Calculated properties

Q: What does r2SCAN give for Mg1 Si1 Sr1 in Pnma, no. 62 (at 300 kelvin)?
A: The Λ_median of heat-carrying phonons is 51 nm, the thermal-conductivity-weighted median phonon group velocity is 3.1 km s⁻¹ and the κ-weighted median phonon relaxation time is 14 ps.

Task: estimate the r2SCAN result for the (001) facet of O8 P2 Sr1 Ti1 in C2/m, no. 12 (top layer half a plane of Sr, then O).
Answer: surface energy γ 0.80 J/m2

Q: What does r2SCAN+U give for Ca2 Co1 Hf1 O6 in P2_1/c, no. 14?
A: The modulus of rigidity is 94.0 GPa, the Young modulus is 241 GPa, the Poisson ratio (ν) is 0.28, the crystal density is 6.07 g/cm3, the K is 182 GPa and the Ranganathan–Ostoja-Starzewski anisotropy index is 0.07.

Q: What does r2SCAN give for Al1 B5 N6 in P3m1, no. 156 ((0001) in-plane biaxial strain of +0.75%) (remark: without LO-TO splitting)?
A: The highest Γ-point phonon frequency is 1263 cm^-1.

Task: estimate the r2SCAN+rVV10 result for orthorhombic silicon diselenide (at 300 kelvin).
Answer: a-axis lattice thermal conductivity 0.71 W/m·K, b-axis lattice thermal conductivity 0.81 W/m·K and lattice thermal conductivity along the c axis 15 W/m·K

Task: estimate the optB88-vdW result for Ag1 Sn3 in R-3m, no. 166.
Answer: volume 28.2 Å³ per atom

Q: What does rSCAN give for antiperovskite Ba3SnO?
A: The formation energy per atom is -1.61 eV/atom.

Task: estimate the r2SCAN shifted to the HSE06 gap result for Sr2AcReO6 in P-1.
Answer: zero-frequency electronic refractive index 2.20, high-frequency dielectric constant ε_∞ 4.83, optical constant n at 589 nm 2.03, birefringence Δn at long wavelengths 0.164, Δn(589 nm) 0.433 and direct absorption onset at α = 1 μm⁻¹ 1.48 eV

Task: estimate the r2SCAN+rVV10 with HSE06 band edges result for N on Se's site in Sr6SeS5 in C2/m.
Answer: (0/+1) CTL above the VBM 0.65 eV, donor ionization energy (0/+1) 2.71 eV, acceptor ionization energy (-1/0) 1.70 eV and (-1/0) CTL below the CBM 1.65 eV

Experiment gives B4 Fe2 Mo1 (Immm) a volume of 8.47 Å³/atom (diffraction).
Q: What does r2SCAN give for B4 Fe2 Mo1 in Immm, no. 71?
A: The volume is 8.4 Å³ per atom.

Q: What does r2SCAN shifted to the HSE06 gap give for Ba2 F8 Ir1 in C2/m, no. 12?
A: The zero-frequency electronic refractive index is 1.55, the high-frequency dielectric constant ε_∞ is 2.40, the optical constant n at 589 nm is 1.57, the birefringence Δn at long wavelengths is 0.055, the Δn(589 nm) is 0.070 and the direct absorption onset at α = 1 μm⁻¹ is 3.28 eV.

Q: What does HSE06 give for V_O–H_i in α-quartz germanium dioxide (remark: the host may rearrange around H_i(-1))?
A: The binding energy E_b for Fermi level at the conduction band minimum (positive = bound) is 0.48 eV.

Q: What does DD-RSH-CAM give for V_Ag in Ag1 Al1 Cd2 Te4 in I-42m, no. 121?
A: The acceptor ionization energy (-1/0) is 0.06 eV and the (-1/0) CTL below the CBM is 2.17 eV.

Q: What does r2SCAN+D3(BJ) give for As1 Au2 P1 Se8 in P1, no. 1?
A: The harmonic mean of the directional hole effective masses is 1.806 m_0, the highest phonon frequency at q = 0 for the cell used in the calculation is 466.1 cm^-1 and the mixing energy relative to AuPSe4 and AuAsSe4 in the P-1 structure is 0.002 meV atom⁻¹.

Task: estimate the r2SCAN result for ordered MgIn0.5Al0.5 in Pmmm, no. 47.
Answer: In-5s N(E_F) per eV per In atom 0.086, In-5p N(E_F) per eV per In atom 0.43 and Al-3p N(E_F) per eV per Al atom 0.43

Q: What does r2SCAN give for Cr2 Pu5 S12 in C2/m, no. 12?
A: The depth of the opposite-spin VBM below the overall VBM is 0.86 eV and the opposite-spin conduction band edge above the CBM is 1.31 eV.

Q: What does r2SCAN give for As4 Be2 Ge1 Si1 in I-4, no. 82?
A: The elongation of the equilibrium crystal shape is 1.05, the flatness of the crystal's equilibrium form is 1, the Wulff area ratio A_{hkl}/A_total for the dominant form is 34 %, the average surface energy of the equilibrium crystal shape is 1.02 J/m2, the nanoparticle formation energy (size 5 nm) is -0.117 eV/atom and the sphericity (Wulff construction) is 0.96.

Task: estimate the r2SCAN result for Ga1 In2 Pd1 Pt2 Zr3 in Amm2, no. 38.
Answer: main component V_zz of the EFG tensor at Pd 5.91 ×10²¹ V/m², (V_xx − V_yy)/V_zz at the Pd site 0.05, magnitude of C_Q(Pd) 94.3 MHz, highest zero-field quadrupole resonance frequency of the Pd nuclei 28.3 MHz and (V_xx − V_yy)/V_zz at the In site 1

Task: estimate the r2SCAN result for F6 Li1 Pb1 Tl1 in P312, no. 149.
Answer: energy separation between the two highest valence bands 1.47 eV

Task: estimate the AMSET without the carriers' screening of phonons (r2SCAN's bands fitted to HSE06's, with spin-orbit coupling) result for Al1 Ge1 Na1 Sn4 in P1, no. 1 (temperature: 900, bands: hse06, carriers: holes, doping: 19).
Answer: inverse hole lifetime due to polar phonons in the impurity-free crystal at 900 K 43.2 per ps and p-type Seebeck coefficient S (10¹⁹ cm⁻³, 900 K, AMSET) 457 uV/K

Task: estimate the r2SCAN result for Ag2 Ga1 S4 Tl1 in I-4, no. 82.
Answer: NN Ga–S separation 2.29 angstrom, NN Ag–S separation 2.54 angstrom and NN Tl–S separation 2.56 angstrom

Q: What does r2SCAN+rVV10 give for Pb5SnS6 in C2/m?
A: The energy separation between the two highest valence bands is 0.71 eV.

Q: What does r2SCAN+rVV10 give for C7H8S3 in P2_12_12_1, no. 19?
A: The electron effective mass along the b axis is 6.2 m_0, the electron effective mass m_e* along the a direction is 6.3 m_0 and the electron m* (∥ c) is 19 m_0.

Task: estimate the r2SCAN result for L21 Co2ZrSn.
Answer: maximum phonon frequency 243 cm^-1, ⟨ω_ph⟩ 173 cm^-1, Debye temperature θ_D from the average phonon frequency 331 K, width of the largest phonon bandgap 0 cm^-1, E_ZPE 32.1 meV atom⁻¹ and gravimetric heat capacity at constant volume (298 K) 0.286 kJ/(kg K)

Task: estimate the r2SCAN result for Co2 Ru1 Ta1 in P4/mmm, no. 123.
Answer: incompressibility 223 GPa

Q: What does HSE06 give for the (113) surface of Ag2CdSiTe2Se2 in Fmm2 (ending in Te over Si, from the bulk band edges)?
A: The surface electron affinity χ is 4.37 eV.

Q: What does r2SCAN+U give for F3 O3 V2 in P1, no. 1?
A: The average volume of vanadium atoms by Bader partitioning is 6.8 Å3, the average volume of oxygen atoms by Bader partitioning is 14.9 Å3 and the average volume of fluorine atoms by Bader partitioning is 13.6 Å3.

Task: estimate the HSE06 result for the (001) facet of wolframite-type indium vanadate in P2/c, no. 13 (top layer O, then O and InV, from the bulk band edges).
Answer: surface ionization potential (IP) 7.65 eV

Task: estimate the r2SCAN result for Ge2 Ni3 Ru3 Si2 in Cm, no. 8 ((010) in-plane biaxial strain of +0.5%).
Answer: volume 13.8 Å³ per atom

Task: estimate the GFN1-xTB (tight binding) result for C3 N1 Ti3 W1 in R3m, no. 160.
Answer: volume 9.4 Å³ per atom

Q: What does r2SCAN+U give for Cu1 O2 Zn1 in Pna2_1, no. 33?
A: The formation energy per atom is -1.11 eV/atom.

Task: estimate the r2SCAN+rVV10 result for the (13-41) surface of LiPtSc6I12 in R-3 (remark: may be polar).
Answer: surface energy γ 0.30 J/m2